Calculated properties

Ba(NH3)2Se2 [P-1, triclinic]
functional: r²SCAN+rVV10
absolute value of eQV_zz/h at the nitrogen nucleus: 3.65 MHz
frequency of the uppermost N NQR line: 2.74 MHz
electric field gradient V_zz at Se: 59.1 ×10²¹ V/m²
selenium electric field gradient (EFG) asymmetry parameter: 0.00

amorphous Ge28Sb19Se27Te26
functional: r²SCAN+rVV10
remark: a learned potential made the glass
ρ: 5.329 g/cm³
Young's modulus (Y): 23.619 GPa
average atomic coordination: 2.860
mean bond distance: 2.669 Å
formation energy E_f: -0.050 eV per atom

amorphous 74SnO2·10.5Ga2O3·15.5ZnO
functional: r²SCAN+rVV10
remark: a learned potential made the glass
average Z*(Ga): 3.06 e
average Z*(O): -2.07 e
average Z*(Sn): 4.11 e
average Z*(Zn): 2.25 e

MgAg4Zn3 [Pmm2]
functional: r2SCAN meta-GGA
ratio of absorption cross-section to particle volume for a small sphere suspended in water at wavelengths of 400 to 700 nm: 16 μm²/μm³
ratio of absorption cross-section to particle volume for a small sphere suspended in water at wavelengths of 700 to 1350 nm: 2.7 μm²/μm³

(101)-oriented NiPt4 surface [I4/m, tetragonal]
functional: r2SCAN meta-GGA
surface formation energy: 1.9 J m-2

Ba5Hf4S13 [I4/mmm, tetragonal]
functional: r²SCAN+rVV10
bulk-to-shear modulus ratio: 1.84
longitudinal sound velocity: 4.89 km s⁻¹
shear-wave speed c_s: 2.75 km s⁻¹
Debye sound velocity v_D: 3.06 km s⁻¹
characteristic Debye temperature Θ: 309 K
theoretical minimum κ_L: 0.67 W/mK

Cu4ZnIn [F-43m, cubic]
functional: r2SCAN meta-GGA
bulk modulus B: 126 GPa

ordered Rb0.5Li0.5GdS2 [Cmcm, orthorhombic]
functional: r2SCAN meta-GGA
ΔE to next VB (same spin): 0.00 eV

InGaP2 (100) [zincblende (110)]/BaTi2O5 (10-1) heterostructure
functional: r²SCAN+rVV10 with HSE06 band edges
valence band offset of the film with respect to the substrate: 2.43 eV
conduction band offset of the film with respect to the substrate: 0.64 eV

BiTi8O7 [Cmmm, orthorhombic]
functional: r2SCAN meta-GGA
Curie–Weiss temperature: 62 K

AcFeTeO6 [P-31c, trigonal]
functional: r²SCAN+U
m_e* (DOS): 7.7 mₑ
CB effective density of states at 300 K: 5.3e+20 cm^-3
energy distance to the next-lowest conduction band with the same spin orientation: 0.00 eV
effective mass of a hole (m*_h): 6.8 mₑ
hole density-of-states effective mass: 9.6 mₑ
N_v at 300 K: 7.5e+20 cm^-3

Mg4NbPd5 [P4/mmm, tetragonal]
functional: r2SCAN meta-GGA
CIE L*: 84
CIE 1976 a* coordinate: 0.00
b*: 10
CIELAB chroma: 10

Ti3CrB4 [Pmmm, orthorhombic]
functional: r2SCAN meta-GGA
44 component of the elastic stiffness tensor in Voigt notation: 188 GPa
55 component of the elastic stiffness tensor in Voigt notation: 198 GPa
66 component of the elastic stiffness tensor in Voigt notation: 232 GPa

La2AsBi [R-3m, rhombohedral]
functional: revTPSS
cell volume per atom: 32 Å³ per atom

Ge2TeSe [Pmc21], at 300 K
functional: r²SCAN+rVV10
median group velocity v_g of the heat carriers in the direction of maximum thermal conductivity: 1.5 km s⁻¹
τ_median of heat carriers along the axis of largest κ: 3.6 ps

La2Ru3Ga9 [Cmcm, orthorhombic]
functional: r2SCAN meta-GGA
5d orbital population per La atom (occupied states): 2.3
E_F-referenced center of mass of the occupied La 5d partial DOS: -2.66 eV
4f orbital population per La atom (occupied states): 0.2
E_F-referenced center of mass of the occupied La 4f partial DOS: -1.63 eV
4d orbital population per Ru atom (occupied states): 7.5
E_F-referenced center of mass of the occupied Ru 4d partial DOS: -1.99 eV

Pb2O3 [P2_1/c, monoclinic]
functional: HSE06 hybrid DFT
calculated energy gap: 2.0 eV

BaGa2(P2O7)2 [P-1, triclinic], free carriers (electrons)
functional: r²SCAN + spin-orbit coupling
Seebeck coefficient at 600 K and a carrier concentration of 1e+18 cm⁻³: -502 μV K⁻¹
Seebeck coefficient at 600 K and a carrier concentration of 1e+19 cm⁻³: -306 μV K⁻¹
Seebeck coefficient at 600 K and a carrier concentration of 1e+20 cm⁻³: -130 μV K⁻¹

CeSbO4Cl [C2/m, monoclinic]
functional: r²SCAN + spin-orbit coupling
spin splitting of the valence band: 0.00 meV
coefficient α of the SOC-induced valence-band spin splitting: 0.00 eV Å
spin splitting of the conduction band: 0.00 meV
conduction band spin splitting parameter α_c: 0.00 eV Å

MgNb2Co3Sb3 [Imm2, orthorhombic], temperature: 600, bands: hse06, carriers: holes, doping: 19
functional: perturbation theory (r²SCAN)
electronic contribution to the dielectric constant as entered in AMSET: 18.9

Sc2HfRu3 [P-3m1, trigonal]
functional: r2SCAN meta-GGA
D(E_F): 0.55 per eV per atom

AuCu3-type LuPt3
functional: AM05
cell volume per atom: 16 Å³ per atom
lab value: volume 16.33 Å³/atom (diffraction)

Pt6Cu5Ge [Cmmm, orthorhombic]
functional: r2SCAN meta-GGA
minimum platinum–copper bond distance d_min: 2.57 Å
minimum platinum–germanium bond distance d_min: 2.58 Å

CuAu-ordered GaAs0.5P0.5 [P-4m2, tetragonal], point defect Ce_Ga, growth conditions giving the lowest defect formation energy
functional: r²SCAN with HSE06 band edges
formation energy with the Fermi level at midgap: 2.87 eV

CaMnAl2O6 [P21/c]
functional: r²SCAN+U
remark: the magnetic order is undecided
largest site-resolved magnetic moment: 2.62 μ_B

La2PdAgBi4 [P4/nmm, tetragonal]
functional: r²SCAN+rVV10
net magnetization: 0.0 μ_B/atom

Ba2Pd6PtSb [C2/m, monoclinic]
functional: r2SCAN meta-GGA
ratio of absorption cross-section to particle volume for a small sphere suspended in water at wavelengths of 400 to 700 nm: 17 μm²/μm³
ratio of absorption cross-section to particle volume for a small sphere suspended in water at wavelengths of 700 to 1350 nm: 6.1 μm²/μm³

Fe5Co2Ni [Cmm2], +2% uniaxial strain along [100]
functional: PBEsol+DMFT
largest long-lived d-shell local moment in the paramagnetic state: 1.902 μ_B
max. instantaneous d moment: 2.402 μ_B

PtZnSi [Pnma, orthorhombic]
functional: r2SCAN meta-GGA
average Pt Bader charge: -1.59 e
average Zn Bader charge: 0.60 e
average Si Bader charge: 0.99 e

Au2AsPO8 [P-4, tetragonal]
functional: DFT (PBEsol)
cell volume per atom: 13 Å³ per atom

DyPtIn [P-62m, hexagonal]
functional: r2SCAN meta-GGA
unscreened Drude plasma energy: 3.91 eV
lowest bare plasma energy over all polarisations: 3.15 eV
lowest bulk plasmon energy: 14.18 eV
solar absorptance α_s (opaque): 46 %
luminous transmittance of a 10 nm thick film: 25 %
bandwidth of hyperbolic dispersion: 0.00 eV

Rb2U2HfTe6 [C2/m, monoclinic]
functional: r²SCAN+rVV10
cell volume per atom: 39 Å³ per atom